Computed values

Mg2ZnO3 [Cmc2_1]
functional: GW (G0W0 from HSE06)
calculated band gap: 5.78 eV

Cr5B3 [I4/mcm], -0.75% equibiaxial strain in (001)
functional: DFT-HSE06
calculated band gap: 0.00 eV
experimental value: unstrained Cr5B3 (I4/mcm): band gap 0 eV (metallic, no gap)

Sr18BiV11O48 [Cm]
functional: DFT-HSE06
calculated band gap: 4.11 eV

Cu2NiF6 [C2/m]
functional: DFT-HSE06
calculated band gap: 3.95 eV

LuSbI6 [C2]
functional: HSE06+D3(BJ)
calculated band gap: 2.93 eV

Zn2SSe [I-42d]
functional: DFT-HSE06
calculated band gap: 2.85 eV

Rb2CdSnO4 [I-4]
functional: DFT-r2SCAN
calculated band gap: 2.23 eV

YbBr2 (ytterbium(II) bromide) [Pbcn], (010) surface, 8.1 Å thick film
functional: HSE12s
calculated band gap: 4.03 eV

Sr2HfZrO6 [P4/m]
functional: DFT-HSE06
calculated band gap: 4.84 eV

TlScIn2Cl6 [R-3]
functional: r²SCAN+rVV10
calculated band gap: 3.07 eV

Rb3PbMn2F9 [P-3m1]
functional: DFT-HSE06
calculated band gap: 5.05 eV

SnS (tin monosulfide) [P4/nmm]
functional: DFT-HSE06
calculated band gap: 1.05 eV
experimental value: SnS (orthorhombic layered, Pnma): band gap 1.15 eV (80 K, optical absorption)

Gd3ONSe2 [C2/m]
functional: DFT-HSE06
calculated band gap: 2.77 eV

ZnSeBr [P2/m]
functional: DFT-HSE06
calculated band gap: 2.53 eV

AlSBr [Pmmn]
functional: rev-vdW-DF2
calculated band gap: 1.79 eV

C2H16N4O18P2U2 [P-1]
functional: DFT-HSE06
calculated band gap: 4.72 eV